crystal; symmetry; case; method; remark; result
Al6GeTcSi16O42(O2)3; P1, no. 1; pH: 7; a Pourbaix diagram (r2SCAN+rVV10, with tabulated energies of ions and oxides); -; "energy above the Pourbaix hull at pH = 7 and E = 1.23 V 0.15 eV/atom; proportion of atoms other than O and H forming aqueous or gaseous species at 1.23 V and pH 7 58 %; Pilling–Bedworth ratio for the O-containing solids formed at pH 7 and 1.23 V 0.4"
Li4Tb3DyTe8; R-3m; -; r2SCAN+rVV10; 4f levels left out; "distance to the convex hull 0.0 meV per atom; mass density 6.16 g cm⁻³; formation energy E_f calculated with spin–orbit coupling (SOC) -1.515 eV/atom"